Simulation summary

Within DFT-r2SCAN, PbSeS (space group P2/m) (1 + 1 superlattice) is found to have a mean atomic volume of 30 A^3/atom. Within DFT-r2SCAN, Ti4Cu2Ga5 (space group P2/m) is found to have an elastic constant C44 of 69.7 GPa, an elastic constant C55 of 74.1 GPa, an elastic constant C66 of 76.6 GPa, an elastic constant C15 of -9.1 GPa and an elastic constant C35 of -1.2 GPa. Within DFT-r2SCAN, a (30-1) slab of Ho₃LaS₆ (space group P2₁/m) (remark: 4f levels left out) is found to have a surface ionization potential (IP) of 6.3 eV. Within DFT-r2SCAN, As₂Ca (space group P2₁/m) is found to have a minimum Ca–neighbor distance d_min of 3.040 Å. Within HSE06 + SOC, valence-band holes in GaPt (space group P2₁3) is found to have a Seebeck coefficient at 300 K and a carrier concentration of 1e+18 cm⁻³ of 19 μV/K, a Seebeck coefficient at 300 K and a carrier concentration of 1e+19 cm⁻³ of 19 μV/K, a Seebeck coefficient at 300 K and a carrier concentration of 1e+20 cm⁻³ of 18 μV/K and a Seebeck coefficient at 300 K and a carrier concentration of 1e+21 cm⁻³ of 15 μV/K. Within DFT-r2SCAN, SrCa2PdPt8 (space group R-3m) is found to have an intensity reflection coefficient at 450 nm of 54 %, an intensity reflection coefficient at 550 nm of 63 %, an intensity reflection coefficient at 633 nm of 64 % and an intensity reflection coefficient at 650 nm of 64 %. Zr2CTe (space group R3m) was studied in DFT-r2SCAN, where its unscreened plasma frequency equals 2.68 eV, its rms Fermi velocity ⟨v_F²⟩^(1/2) equals 5.25 ×10⁵ m/s, its ρ_0 × λ equals 36.6 ×10⁻¹⁶ Ω m², its ħω_p,min equals 2.25 eV, its largest principal plasma frequency equals 2.87 eV and its ρ × λ (best axis) equals 31.8 ×10⁻¹⁶ Ω m². Within r²SCAN+rVV10 with HSE06 band edges, a Te-on-S antisite defect in Ag₂Al₂STe₃ (space group C2) (in the growth that favours it most) (remark: Its formation energy is below zero at every Fermi level, so either the crystal takes up this defect in bulk, or a competing phase that would limit it isn't listed) is found to have an E_f(q = +2, E_F = E_VBM) of 0.54 eV, an E_f(q = +1, E_F = E_VBM) of 0.05 eV and an E_f(q = 0, E_F = E_VBM) of -0.16 eV. A neutral Nb vacancy in NbAs (space group P-6m2) (Nb-rich) was studied in DFT-r2SCAN, where its ΔE_f equals 3.9 eV. AsCa₂F₁₃H₄ (space group P4₃22) was studied in DFT-HSE06, where its calculated direct band gap equals 8.00 eV and its calculated band gap with SOC equals 8.00 eV. Within r²SCAN+rVV10, C₁₆H₁₂Cl₄N₂ (space group P2₁/c) is found to have a DOS effective mass m_d* of the conduction band of 10 m0, a N_C (300 K) of 8e+20 per cm³, an energy separation to the next conduction band of 0.00 eV, a hole effective mass m_h* of 7.6 m0, a hole DOS mass m_dh of 8.7 m0 and an effective valence band density of states (300 K) of 6.5e+20 per cm³. C₂HCsN₈ (space group Pc) was studied in r²SCAN+rVV10, where its energy separation between the two highest valence bands equals 0.00 eV. hexagonal rhenium diboride (space group P6₃/mmc) was studied in DFT (LDA), where its C33 equals 1097 GPa, its C44 equals 285 GPa and its C66 equals 254 GPa. Measurements on it find a C33 of 1023 GPa (hexagonal ReB2 type, 295 K, resonant ultrasound spectroscopy), a C44 of 269 GPa (hexagonal ReB2 type, 295 K, resonant ultrasound spectroscopy) and a C66 of 241 GPa (hexagonal ReB2 type, 295 K, resonant ultrasound spectroscopy). Ni₂Pt₅ (space group I4/mmm) (+0.5% uniaxial strain along [110]) was studied in PBEsol+DMFT, where its largest lasting magnetic moment of any d shell in the paramagnetic regime equals 0.347 Bohr magnetons, its largest equal-time local magnetic moment of any d shell equals 1.042 Bohr magnetons and its mass enhancement m*/m equals 1.415. glassy GeSiS (atomic ratio Ge:Si:S = 25:39:36) was studied in r²SCAN+rVV10 (remark: a learned potential made the glass), where its specific heat capacity in the harmonic approximation at 500 K equals 0.577 J/g·K and its specific heat capacity in the harmonic approximation at 600 K equals 0.588 J/g·K. Within DFT-r2SCAN, EuI₂O₆ (space group C2/c) is found to have a magnitude of m_s(Eu) with SOC of 6.63 Bohr magnetons.